{"compound": "Cs2Nb2OSe5", "space_group": "P21", "method": "a switching path (energies and Berry phases in r2SCAN+rVV10)", "ideal switching field [MV/cm]": 44.3}
{"compound": "RbXeF5", "space_group": "Cmcm", "method": "r2SCAN meta-GGA", "calculated band gap [eV]": 4.14}
{"compound": "HgAg", "space_group": "Pnma, No. 62", "method": "r2SCAN meta-GGA", "net moment [μB/atom]": 0.00}
{"compound": "chalcopyrite GaAgTe2", "system": "gap: HSE06, wavelength: 589, thickness: 500", "method": "r2SCAN+rVV10 with independent particles and HSE06's gap, at long wavelengths", "long-wave refractive index by independent particles": 3.04, "long-wave birefringence by independent particles": 0.004, "experiment": "refractive index = 3.3 (chalcopyrite), size of the birefringence = 0.017 (at 15000 nm)"}
{"compound": "rock-salt TiC", "system": "(110) biaxial strain, ε = +0.8%", "method": "GFN1-xTB (tight binding)", "remark": "without LO-TO splitting", "top optical phonon [cm-1]": 380}
{"compound": "CuSe", "space_group": "P63mc, No. 186", "method": "DFT (PBEsol)", "resistivity at 300 K of a square wire 8 nm wide [μΩ cm]": 34.5}
{"compound": "Li4Br3Cl", "space_group": "Pm-3m", "system": "Te substituting for Br, 1 in 12", "method": "DFT (PBE)", "lattice constant a [Å]": 5.500, "mean distance from the doped site to its 6 nearest neighbours [Å]": 2.893, "change in volume per atom [%]": 4.109}
{"compound": "InPN2", "system": "2D sheet, double layer, 180° relative rotation, N facing a hollow of the other layer", "method": "PBE+D3", "density of states within about 0.2 eV of the Fermi level [states/eV per atom]": 0.222}
{"compound": "BaLu2Se4", "space_group": "P2/m", "method": "HSEsol", "calculated band gap [eV]": 1.77}
{"compound": "Ruddlesden-Popper Ba2ZrO4", "space_group": "I4/mmm", "method": "Boltzmann equation in r2SCAN", "share of the lattice thermal conductivity that is tunnelling between modes at 300 K by the Boltzmann equation in r2SCAN [%]": 8, "mean lattice thermal conductivity in r2SCAN at 300 K [W/(m K)]": 3.62, "ratio of the best direction's lattice thermal conductivity to the worst's at 300 K by the Boltzmann equation in r2SCAN": 1.32, "lattice thermal conductivity in its worst direction at 300 K by the Boltzmann equation in r2SCAN [W/(m K)]": 2.99, "mean width of the phonons, as a share of their frequency, at 300 K by the Boltzmann equation in r2SCAN [%]": 4.5}
{"compound": "Li2AgBiO4", "space_group": "C2/m", "method": "r2SCAN meta-GGA", "density [g/cm³]": 6.00, "energy above competing phases [meV/atom]": 106, "cohesive energy [eV/atom]": 3.64}
{"compound": "Rh3LuB2", "space_group": "P6/mmm, No. 191", "method": "r2SCAN meta-GGA", "volume [Å³/atom]": 12.9}
{"compound": "TaKO3", "space_group": "Pm-3m, No. 221", "system": "+2% equibiaxial strain in (001), other strain components zero", "method": "DFT (PBEsol)", "energy relative to the unstrained cell [meV/atom]": 15.15, "mean in-plane stress, positive in tension [GPa]": 9.416}
{"compound": "CsThRu4As4", "space_group": "P4/mmm", "method": "DFT (PBE)", "density [g/cm³]": 8.10, "cohesive energy [eV/atom]": 5.11, "states at Fermi level [per eV per atom]": 0.71}
{"compound": "Mn4CdSe5", "space_group": "I-4, No. 82", "method": "a study of an altermagnet's splitting in HSE06 (with r2SCAN+rVV10's k-mesh correction)", "remark": "from a coarse k-mesh", "mean altermagnetic splitting in HSE06 [eV]": 0.050}
{"compound": "AcMnSiF", "space_group": "P4/nmm", "method": "r2SCAN meta-GGA", "net moment [μB/atom]": 0.00}
{"compound": "Bi2Rh3S2", "space_group": "C2/m, No. 12", "method": "r2SCAN meta-GGA", "root-mean-square Fermi velocity [10⁵ m/s]": 3.95, "ratio of the middle to the lowest plasma frequency": 1.4}
{"compound": "TaNaN2", "space_group": "R-3m, No. 166", "system": "(11-20) biaxial strain, ε = -0.8%", "method": "rev-vdW-DF2", "remark": "doubtful", "mean electron mass [m_e]": 0.62}
{"compound": "Au", "method": "DFT-LDA", "elastic constant C44 [GPa]": 52.91, "Drude plasma energy (mean over directions) [eV]": 9.121, "resistivity times mean free path, ρλ (mean over directions) [10⁻¹⁶ Ω m²]": 8.309, "Poisson's ratio (Hill average)": 0.425, "longitudinal speed of sound in a polycrystal [km/s]": 3.448, "transverse speed of sound in a polycrystal [km/s]": 1.245, "experiment": "C44 = 41.5 GPa (fcc, single crystal, 298 K, adiabatic), plasma energy = 9 eV, Poisson's ratio = 0.42 (hard drawn), longitudinal speed of sound = 3240 m/s (293 K, hard-drawn), transverse speed of sound = 1.2 km/s (polycrystal, 295 K)"}
{"compound": "Pt2Mo(001) slab", "space_group": "Immm, No. 71", "system": "12.4 Å thick", "method": "DFT (PBEsol)", "mean distance to the nearest neighbour [Å]": 2.697, "distance between the film's outermost nuclei [Å]": 10.84, "shortest distance between two atoms [Å]": 2.674}
{"compound": "MnLi2OSe", "space_group": "I4/mmm, No. 139", "method": "r2SCAN meta-GGA", "largest atomic moment [μB]": 3.87, "magnetisation [T]": 0.00, "lead of parallel spins over the best other order [meV per magnetic atom]": -115}
{"compound": "cubic BaF2", "space_group": "Fm-3m, No. 225", "system": "(111) biaxial strain, ε = -2%", "method": "DFT (PBEsol)", "remark": "without LO-TO splitting", "top optical phonon [cm-1]": 257, "experiment": "unstrained BaF2 (fluorite, Fm-3m): highest zone-centre phonon = 240.9 cm⁻¹ (single crystal, 300 K, Raman spectroscopy)"}
{"compound": "TaNaO3", "space_group": "R3m, No. 160", "method": "DD-r2SCANH with spin-orbit coupling", "calculated band gap [eV]": 4.56, "experiment": "TaNaO3 (perovskite): band gap = 4.0 eV (approximate value)"}
{"compound": "NbSiC2", "space_group": "P3m1, No. 156", "method": "r2SCAN meta-GGA", "remark": "doubtful", "phonon-limited resistivity at 300 K [μΩ cm]": 144.0}
{"compound": "Pb2I3Br", "space_group": "Pmn21, No. 31", "method": "r2SCAN+rVV10", "volume [Å³/atom]": 36.1}
{"compound": "SrGe2(11-20) slab", "space_group": "P-3m1, No. 164", "system": "6.2 Å thick", "method": "r2SCAN meta-GGA", "surface energy [J/m2]": 0.67}
{"compound": "K2SiP2", "space_group": "Ibam, No. 72", "method": "r2SCAN, of the electrons alone, at long wavelengths", "birefringence": 0.482, "refractive index": 2.245}
{"compound": "Ga3Ni2", "space_group": "P-3m1, No. 164", "method": "DFT (PBE)", "calculated band gap [eV]": 0.00}
{"compound": "LiInSn2Se4", "space_group": "C2/m", "method": "r2SCAN+rVV10", "net moment [μB/atom]": 0.00}
{"compound": "2H-AlP", "method": "DFT (PBEsol)", "lowest optical phonon at the zone centre (negative if imaginary) [cm⁻¹]": 99.07, "mean electronic relative permittivity": 8.386, "long-wavelength refractive index (mean over directions)": 2.896, "birefringence (extraordinary less ordinary index)": 0.065, "experiment": "AlP (zincblende, F-43m): electronic permittivity = 7.6 (300 K), refractive index = 3 (298 K)"}
{"compound": "In5AgTe8", "space_group": "P-42m, No. 111", "method": "r2SCAN+rVV10", "net moment [μB/atom]": 0.00}
{"compound": "InHgNb3Ti3", "space_group": "R3, No. 146", "method": "PBEsol with the coupling to phonons", "Sommerfeld coefficient γ [mJ/(mol K²)]": 67.93}